With r2SCAN+U, we obtain for thallium iron fluoride (TlFe2F7) (space group Pmc2_1, No. 26) a density of 5.23 g cm⁻³.
With HSE06, we obtain for antifluorite lithium polonide a calculated minimum direct band gap of 2.65 eV.
Calculations on Cr2F5KO (space group P4/mmm, No. 123) (transition: Néel) with r2SCAN disordered spins, mean field yield a T_N^MFA (disordered-spin method) of 564 K.
Calculations on K2TiSi4O11 (space group I4) with r2SCAN yield a magnetization M of 0.00 μB per atom.
Calculations on RuAu (space group P-6m2) with LDA (remark: without LO-TO splitting) yield a highest-frequency Γ mode without LO–TO splitting of 218 cm-1.
With CHGNet 0.3.0 (machine-learned potential), we obtain for B1 barium sulfide (-2.4% (110) biaxial strain) a mean atomic volume of 32.6 Å^3/atom. Experiment gives unstrained BaS (Fm-3m) a volume of 32.58 Å³/atom (diffraction).
With PBEsol+DMFT at 600 K with U = 7.3 eV, paramagnetic, we obtain for iron vanadium oxide (FeVO3) (space group R32, No. 155) (u: 7.3, double counting: following, kelvin: 600) a largest persistent on-site moment along one axis in the paramagnetic DMFT solution of 4.7 μ_B and a highest DMFT-calculated instantaneous local moment along the quantization axis of 4.77 μ_B.
With r2SCAN, we obtain for wurtsalt N2ZnZr (space group P3m1, No. 156) an E_nonpolar − E_polar of 88.7 meV atom⁻¹ and a polarisation switching energy barrier Eb of 88.7 meV atom⁻¹.
With r2SCAN, we obtain for calcium nickel carbide (Ca4Ni3C5) (space group C2/m, No. 12) a mean atomic volume of 15.5 Å^3/atom.
Calculations on Ge2TiO6 (space group I4/mmm) with MACE-MPA-0 (machine-learned potential) yield a lowest optical phonon frequency at Γ (imaginary shown as negative) of -157.1 cm-1.
With r2SCAN+rVV10, we obtain for K2HBr5 (space group Fmmm) a formation enthalpy of -1.05 eV/atom.
With r2SCAN, we obtain for LiAcSe2 (space group R-3m) a mean atomic volume of 28.2 Å^3/atom.
With r2SCAN, we obtain for BaZn2(PO4)2 (space group P321) (no spin) a density of 3.85 g cm⁻³ and a cohesive energy per atom of 5.15 eV/atom.
Calculations on potassium gold telluride (KAuTe) (space group P-6m2, No. 187) with PBE yield a density of 6.09 g cm⁻³, an energy relative to the most stable decomposition products of 5 meV atom⁻¹, a cohesive energy per atom of 2.79 eV/atom and a D(EF) of 0.042 per eV per atom.
With r2SCAN, we obtain for Sr2Mn2AgAs3 (space group P3m1) a magnetization M of 0.00 μB per atom.
Calculations on intermetallic NiRuAl2 (space group P4/mmm, No. 123) with LDA yield a bulk modulus K of 209 GPa.